Simulation summary

When As substituting for Ag (As_Ag) in hexagonal silver aluminum oxide in P63/mmc (sublattice concentration 1/8) is calculated with mBJ, the calculated widest gap near the Fermi level is 1.216 eV and the calculated gap between filled and empty levels is 0.000 eV. In the lab, undoped AgAlO2 (β, cristobalite type) shows a band gap of 2.83 eV. We ran r²SCAN on α-gadolinium(III) sulfide (600 K) and found that its cubic forces at classical thermal displacements percent of harmonic is 22, its four phonon percent of heat carrying phonons scattering is 11 and its tunnelling percent of conductivity is 20. When monoclinic Sc3Co6CdIn2 in C2/m is calculated with r²SCAN, the mean distance from In to its 14 nearest neighbours is 2.843 Å and the mean distance from Cd to its 14 nearest neighbours is 2.842 Å. When tetragonal Mg5Rh4Cu in P4/mmm is calculated with r²SCAN, the elastic constant (C11) is 172 GPa, the elastic constant (C12) is 90.6 GPa, the elastic constant (C13) is 82.9 GPa, the elastic constant (C33) is 178 GPa, the elastic constant (C44) is 71.2 GPa and the elastic constant (C66) is 81.7 GPa. We ran r²SCAN on Zr2CoB6 in Pbam and found that its net magnetic moment is 0.00 μB per atom. We ran r2SCAN+D3(BJ) on Sb substituting for Se (site 4 of 4) in HfZrS2Se2 in P3m1 (1 in 16) (remark: doubtful: the moment doesn't fit the electron count, so bands are partly filled on this k-mesh) and found that its net spin moment of the cell is 0.556 μB and its largest spin moment on one atom is 0.198 μB. We ran r²SCAN on orthorhombic Nb6ZnIn in Cmmm and found that its field gradient Vzz (Zn) is -1.17 ×10²¹ V/m², its field gradient's asymmetry (Zn) is 0.69, its quadrupole coupling size (Zn) is 3.46 MHz, its highest NQR line (Zn) is 0.964 MHz, its field gradient Vzz (In) is -3.42 ×10²¹ V/m² and its field gradient's asymmetry (In) is 0.41. When huntite-type gadolinium ferroborate is calculated with optB88-vdW, the calculated least direct gap is 1.02 eV. When monoclinic Cs2YbF5 in C2/m is calculated with r²SCAN, the energy above hull is 0.0 meV/atom, the cohesive energy is 4.55 eV/atom, the density is 5.31 g/cm³ and the formation energy with spin-orbit coupling is -3.589 eV/atom. We ran r²SCAN on Co83Si6B11 glass (at.%) (remark: a learned potential made the glass) and found that its density is 8.337 g/cm³, its mean coordination is 12.325, its mean bond length is 2.444 Å and its formation energy is 0.024 eV/atom. We ran r2SCAN+rVV10 on rhombohedral Na2SeI6 in R-3 and found that its hole mass (in the ab plane) is 2.7 m_e and its hole mass (along c) is 1.7 m_e. When amorphous Ta69Al26Ga5 oxide is calculated with r2SCAN+rVV10 (remark: a learned potential made the glass), the density is 6.595 g/cm³, the Young's modulus is 98.465 GPa, the mean coordination of the cations is 5.224, the mean bond length is 1.919 Å and the formation energy is -3.013 eV/atom. When orthorhombic CrNiB3 in Cmcm is calculated with r²SCAN (remark: metallic, and in good metals electrons carry most of the heat), the bulk over shear modulus is 1.54, the longitudinal sound speed is 8.87 km/s, the transverse sound speed is 5.23 km/s, the mean sound speed is 5.80 km/s, the Debye temperature is 870 K and the minimum lattice thermal conductivity is 2.7 W/(m K). We ran r²SCAN on Bi5In2O12 in C2/m and found that its shear modulus is 35 GPa and its Young's modulus is 95 GPa. We ran r2SCAN+U on monoclinic Ca5Co2Sc2O12 in C2 and found that its elastic constant (C44) is 56.4 GPa, its elastic constant (C55) is 95.0 GPa, its elastic constant (C66) is 66.6 GPa, its elastic constant (C15) is 57.0 GPa, its elastic constant (C25) is -2.8 GPa and its elastic constant (C35) is 18.9 GPa. When Sr2Ni4SbAs3 in P-4m2 is calculated with r²SCAN, the permittivity at 633 nm (ε1) is -3.1 and the permittivity at 633 nm (ε2) is 8.7. We ran r²SCAN on NdPtIn in P-62m and found that its volume is 23.1 Å³ per atom. We ran r²SCAN on tetragonal VMn5Ga2 in I4/mmm and found that its net magnetic moment is 1.00 μB per atom. We ran r²SCAN on tetragonal Fe2ZnGa in P4/mmm (remark: metallic, and in good metals electrons carry most of the heat) and found that its bulk over shear modulus is 3.21, its longitudinal sound speed is 4.95 km/s, its transverse sound speed is 2.32 km/s, its mean sound speed is 2.62 km/s, its Debye temperature is 333 K and its minimum lattice thermal conductivity is 0.98 W/(m K). When hexagonal Zr2BiP in P63/mmc is calculated with r²SCAN, the interband ε2 (3 eV) is 19 and the interband ε2 (5 eV) is 8.6. When trigonal Cs2RbI3 in P-3m1 is calculated with PBEsol, the elastic constant C13 is 8.81 GPa, the elastic constant C33 is 13.55 GPa, the elastic constant C44 is 8.46 GPa, the Poisson's ratio (Hill average) is 0.303, the longitudinal speed of sound in a polycrystal is 2.090 km/s and the transverse speed of sound in a polycrystal is 1.111 km/s. We ran r²SCAN on orthorhombic PbMnTaO5 in Pbam and found that its shear modulus is 53 GPa and its Young's modulus is 138 GPa. We ran r2SCAN with HSE06 band edges on N substituting for O (N_O) in triclinic Sr4Hf3SnO12 in P-1 (most favourable growth environment for this defect, position 2i, (x, y, z) = (0.22, 0.28, 0.46)) and found that its formation energy with Fermi level at valence band top (charge 0) is 2.92 eV and its formation energy with Fermi level at valence band top (charge -1) is 5.17 eV. When SrIr2P2 in P3221 is calculated with r²SCAN, the elastic constant (C11) is 202 GPa, the elastic constant (C12) is 117 GPa, the elastic constant (C13) is 98.6 GPa, the elastic constant (C33) is 255 GPa, the elastic constant (C44) is 75.3 GPa and the elastic constant (C14) is 10.0 GPa. We ran r²SCAN on orthorhombic Ca3Rh4P4 in Immm and found that its mean Bader basin volume (Ca) is 12.6 Å³, its mean Bader basin volume (Rh) is 19.6 Å³ and its mean Bader basin volume (P) is 18.7 Å³. We ran r2SCAN + SOC on mobile holes (h⁺) in monoclinic BaLaGaS4 in P21/m and found that its Seebeck coefficient at 300 K (doping 1e+18 per cm³) is 538 μV/K, its Seebeck coefficient at 300 K (doping 1e+19 per cm³) is 341 μV/K, its Seebeck coefficient at 300 K (doping 1e+20 per cm³) is 160 μV/K and its Seebeck coefficient at 300 K (doping 1e+21 per cm³) is 30 μV/K. When a (110) slab of La3Zn2Al (≈13 Å thick, Al → Cd substitution at the outermost Al sites) is calculated with HSE06, the calculated band gap is 0.00 eV. We ran rev-vdW-DF2 on monoclinic Pd2AuTe6 in C2/m and found that its formation energy is -0.24 eV per atom. When monoclinic KSmPdO3 in C2/m (300 K) is calculated with r²SCAN, the median speed (heat carriers along the worst direction) is 1.7 km/s and the median lifetime (heat carriers along the worst direction) is 15 ps. We ran r²SCAN on monoclinic CaMg5Se6 in C2/m and found that its lowest optical phonon at the zone centre (negative if imaginary) is 94.11 cm⁻¹, its mean electronic relative permittivity is 5.691 and its long-wavelength refractive index (mean over directions) is 2.386. We ran r²SCAN on rhombohedral Ni2MnS3 in R3m and found that its net magnetic moment is 0.00 μB per atom. We ran a Pourbaix diagram (r2SCAN, with tabulated energies of ions and oxides) on LaNi3Cu2 in P6/mmm (pH: 7) and found that its driving force to decompose in water at pH 7 and 1.23 V is 3.11 eV per atom, its share of its atoms other than O and H that dissolve or leave as gas at pH 7 and 1.23 V is 67 % and its volume of the solids with oxygen that it turns into at pH 7 and 1.23 V, over its own is 0.5.